formula	symmetry	experimental value	functional	calculated minimum direct band gap with spin-orbit coupling [eV]
yttrium bismuth molybdenum oxide (YBi3Mo2O12)	C2/c	-	r²SCAN	3.04
cesium calcium mercury antimonide (Cs2CaHgSb2)	Ibam	-	r2SCAN+rVV10	0.64
BiF3	Pnma	-	r²SCAN	4.28
lead gallium chloride (PbGa2Cl6)	C2/c	-	r2SCAN+rVV10	2.79
CsPbBr2Cl	Cmcm	CsPbBr2Cl (alloy, Pnma): band gap 2.59 eV	r2SCAN+rVV10	2.69
Ca(SeH)I	P63mc	-	r2SCAN+rVV10	4.02
ordered KIn0.5Ga1.5I3	C2/m	-	r2SCAN+rVV10	2.03
Hg3(AsO4)2	P21/c	-	r²SCAN	1.69
Tl3As2F9	P-3m1	-	r²SCAN	2.88
KW2O5(AsO4)	P212121	-	r²SCAN	2.50
potassium thallium vanadium oxide (KTlV2O6)	C2/c	-	r²SCAN	2.92
Ba4LuSbO8	Cmmm	-	r²SCAN	3.58
intermetallic CaMgSn	P21/m	-	r²SCAN	0.07
Re3IBr8	Cm	-	r2SCAN+rVV10	0.93